MgV2O6 (C2/m): theory against experiment

Highest zone-center phonon (calculated without LO-TO splitting): calculated: MACE-MPA-0 (machine-learned potential) 991.2 cm⁻¹; HSE06 hybrid DFT 1057 cm⁻¹; r2SCAN meta-GGA 1015 cm⁻¹; DFT (PBEsol) 1002 cm⁻¹; AM05 998.3 cm⁻¹; PET-OMat-S (machine-learned potential) 961.1 cm⁻¹ | experiment: 925 cm⁻¹ (powder, Raman)
Heat capacity at 300 K: calculated: DFT (PBEsol) 164.1 J/(K mol MgV2O6) | experiment: 156.35 J/(mol K) (heat capacity, 298 K); 39.47 cal/(mol K) (heat capacity, 298 K); 165.5 J/(mol K) (heat capacity, 295.95 K)
Volume: calculated: HSE06 hybrid DFT 13.23 Å³/atom; DFT (PBEsol) 13.17 Å³/atom; r2SCANh 12.78 Å³/atom; PBE0 13.22 Å³/atom; MACE-MPA-0 (machine-learned potential) 14.26 Å³/atom; DFT (PBE) 13.71 Å³/atom; HSE12s+SOC 13 Å³/atom; r2SCAN+rVV10 10.85 Å³/atom; r2SCAN meta-GGA 12.96 Å³/atom; PET-MAD-S 1.6+D3(BJ) (machine-learned potential) 12.62 Å³/atom; DFT-LDA 10.47 Å³/atom; HISS+SOC 13 Å³/atom; PET-OMAD-S (machine-learned potential) 13.11 Å³/atom; PET-OMat-S (machine-learned potential) 13.82 Å³/atom | experiment: 11.28 Å³/atom (diffraction)
Entropy at 300 K: calculated: DFT (PBEsol) 170.7 J/(K mol MgV2O6) | experiment: 160.8 J/(mol K) (standard entropy, 298 K)
Formation energy: calculated: PBE0 -2.554 eV/atom; SCAN -2.69 eV/atom; r2SCAN meta-GGA -2.664 eV/atom; DFT (PBE) -2.425 eV/atom; mBEEF -2.681 eV/atom; DFT-LDA -2.802 eV/atom; DFT (PBEsol) -2.527 eV/atom; HSE06 hybrid DFT -2.538 eV/atom; r2SCAN+rVV10 -2.721 eV/atom; HSEsol -2.578 eV/atom; RPA@r2SCAN -2.506 eV/atom; AM05 -2.575 eV/atom; rSCAN -2.703 eV/atom | experiment: -2200 kJ/mol, or -2.534 eV/atom (formation enthalpy, 298 K, Kubaschewski's thermochemical tables); -2200.5 kJ/mol, or -2.5341 eV/atom (formation enthalpy, 298 K); -2208.3 kJ/mol, or -2.5431 eV/atom (formation enthalpy, 298 K); -526.19 kcal/mol, or -2.5353 eV/atom (formation enthalpy, 298 K)